GeKLaS4 (P2_1, #4) was studied in r2SCAN+rVV10, where its isochoric heat capacity (50 K) equals 53.9 J/(mol K), its isochoric heat capacity (100 K) equals 103.6 J/(mol K), its isochoric heat capacity (200 K) equals 145.6 J/(mol K), its isochoric heat capacity (298 K) equals 159.6 J/(mol K), its isochoric heat capacity (600 K) equals 170.8 J/(mol K) and its isochoric heat capacity (1000 K) equals 172.9 J/(mol K).
ordered Hg0.25Zn0.75Te (Pmn2_1, #31) was studied in r2SCAN+rVV10, where its isochoric heat capacity (50 K) equals 23.2 J/(mol K), its isochoric heat capacity (100 K) equals 38.4 J/(mol K), its isochoric heat capacity (200 K) equals 46.4 J/(mol K), its isochoric heat capacity (298 K) equals 48.2 J/(mol K), its isochoric heat capacity (600 K) equals 49.4 J/(mol K) and its isochoric heat capacity (1000 K) equals 49.8 J/(mol K).
SnIrSe (P21/c) was studied in r2SCAN, where its isochoric heat capacity (50 K) equals 20.4 J/(mol K), its isochoric heat capacity (100 K) equals 48.3 J/(mol K), its isochoric heat capacity (200 K) equals 66.3 J/(mol K), its isochoric heat capacity (298 K) equals 70.8 J/(mol K), its isochoric heat capacity (600 K) equals 73.8 J/(mol K) and its isochoric heat capacity (1000 K) equals 74.4 J/(mol K).
Within r2SCAN+rVV10, Bi4GeSTe6 (P-3m1, #164) is found to have an isochoric heat capacity (50 K) of 176 J/(mol K), an isochoric heat capacity (100 K) of 256 J/(mol K), an isochoric heat capacity (200 K) of 287 J/(mol K), an isochoric heat capacity (298 K) of 294 J/(mol K), an isochoric heat capacity (600 K) of 298 J/(mol K) and an isochoric heat capacity (1000 K) of 299 J/(mol K).
the La-Ni-In compound LaNi2In (Pmma, #51) was studied in r2SCAN, where its isochoric heat capacity (50 K) equals 40.8 J/(mol K), its isochoric heat capacity (100 K) equals 74.8 J/(mol K), its isochoric heat capacity (200 K) equals 92.4 J/(mol K), its isochoric heat capacity (298 K) equals 96.4 J/(mol K), its isochoric heat capacity (600 K) equals 98.8 J/(mol K) and its isochoric heat capacity (1000 K) equals 99.6 J/(mol K).
Within r2SCAN, sanbornite (barium disilicate) (BaSi2O5) is found to have an isochoric heat capacity (50 K) of 28.8 J/(mol K), an isochoric heat capacity (100 K) of 60.8 J/(mol K), an isochoric heat capacity (200 K) of 104.8 J/(mol K), an isochoric heat capacity (298 K) of 132.0 J/(mol K), an isochoric heat capacity (600 K) of 172.8 J/(mol K) and an isochoric heat capacity (1000 K) of 188.8 J/(mol K). Experiment gives it a heat capacity of 134.2 J/(mol K) (298 K).
Ba4NiO6 (R-3c) was studied in r2SCAN+U, where its isochoric heat capacity (50 K) equals 60 J/(mol K), its isochoric heat capacity (100 K) equals 124 J/(mol K), its isochoric heat capacity (200 K) equals 205 J/(mol K), its isochoric heat capacity (298 K) equals 238 J/(mol K), its isochoric heat capacity (600 K) equals 264 J/(mol K) and its isochoric heat capacity (1000 K) equals 271 J/(mol K).
Within r2SCAN+U, beta-LFP (LiFePO4) is found to have an isochoric heat capacity (50 K) of 11.9 J/(mol K), an isochoric heat capacity (100 K) of 44.1 J/(mol K), an isochoric heat capacity (200 K) of 91.0 J/(mol K), an isochoric heat capacity (298 K) of 118.3 J/(mol K), an isochoric heat capacity (600 K) of 153.3 J/(mol K) and an isochoric heat capacity (1000 K) of 165.9 J/(mol K).
ZnInGaSe4 (I-4) was studied in r2SCAN+rVV10, where its isochoric heat capacity (50 K) equals 61.6 J/(mol K), its isochoric heat capacity (100 K) equals 117.6 J/(mol K), its isochoric heat capacity (200 K) equals 156.1 J/(mol K), its isochoric heat capacity (298 K) equals 165.9 J/(mol K), its isochoric heat capacity (600 K) equals 172.2 J/(mol K) and its isochoric heat capacity (1000 K) equals 173.6 J/(mol K).
Within r2SCAN, K3FeO2 (P41212) is found to have an isochoric heat capacity (50 K) of 53.4 J/(mol K), an isochoric heat capacity (100 K) of 98.4 J/(mol K), an isochoric heat capacity (200 K) of 125.4 J/(mol K), an isochoric heat capacity (298 K) of 135.0 J/(mol K), an isochoric heat capacity (600 K) of 145.2 J/(mol K) and an isochoric heat capacity (1000 K) of 147.6 J/(mol K).
Within r2SCAN+rVV10, As2Ba2Ge (P2_1/c, #14) is found to have an isochoric heat capacity (50 K) of 59.5 J/(mol K), an isochoric heat capacity (100 K) of 96.5 J/(mol K), an isochoric heat capacity (200 K) of 116.0 J/(mol K), an isochoric heat capacity (298 K) of 120.5 J/(mol K), an isochoric heat capacity (600 K) of 123.5 J/(mol K) and an isochoric heat capacity (1000 K) of 124.5 J/(mol K).
Within r2SCAN+U, LiMn3(HSeO3)6(SeO3)2 (R-3) is found to have an isochoric heat capacity (50 K) of 151 J/(mol K), an isochoric heat capacity (100 K) of 328 J/(mol K), an isochoric heat capacity (200 K) of 559 J/(mol K), an isochoric heat capacity (298 K) of 697 J/(mol K), an isochoric heat capacity (600 K) of 886 J/(mol K) and an isochoric heat capacity (1000 K) of 966 J/(mol K).
Within r2SCAN+rVV10, strontium calcium antimonide (SrCa2Sb2) (P-3m1, #164) is found to have an isochoric heat capacity (50 K) of 55.0 J/(mol K), an isochoric heat capacity (100 K) of 95.0 J/(mol K), an isochoric heat capacity (200 K) of 115.5 J/(mol K), an isochoric heat capacity (298 K) of 120.5 J/(mol K), an isochoric heat capacity (600 K) of 123.5 J/(mol K) and an isochoric heat capacity (1000 K) of 124.5 J/(mol K).
Within r2SCAN, L12-ordered Au3Cu is found to have an isochoric heat capacity (50 K) of 56.0 J/(mol K), an isochoric heat capacity (100 K) of 84.4 J/(mol K), an isochoric heat capacity (200 K) of 95.6 J/(mol K), an isochoric heat capacity (298 K) of 97.6 J/(mol K), an isochoric heat capacity (600 K) of 99.2 J/(mol K) and an isochoric heat capacity (1000 K) of 99.6 J/(mol K).
Ca3Ga3TaSi2O14 (P321) was studied in r2SCAN, where its isochoric heat capacity (50 K) equals 71 J/(mol K), its isochoric heat capacity (100 K) equals 179 J/(mol K), its isochoric heat capacity (200 K) equals 324 J/(mol K), its isochoric heat capacity (298 K) equals 412 J/(mol K), its isochoric heat capacity (600 K) equals 518 J/(mol K) and its isochoric heat capacity (1000 K) equals 552 J/(mol K). As measured, Ca3Ga3TaSi2O14 (P321) has a heat capacity of 450.6 J/(mol K) (single crystal, 300 K).
Within r2SCAN, strontium yttrium aluminum oxide (Sr6Y2Al4O15) (C2, #5) is found to have an isochoric heat capacity (50 K) of 111 J/(mol K), an isochoric heat capacity (100 K) of 259 J/(mol K), an isochoric heat capacity (200 K) of 435 J/(mol K), an isochoric heat capacity (298 K) of 524 J/(mol K), an isochoric heat capacity (600 K) of 624 J/(mol K) and an isochoric heat capacity (1000 K) of 653 J/(mol K).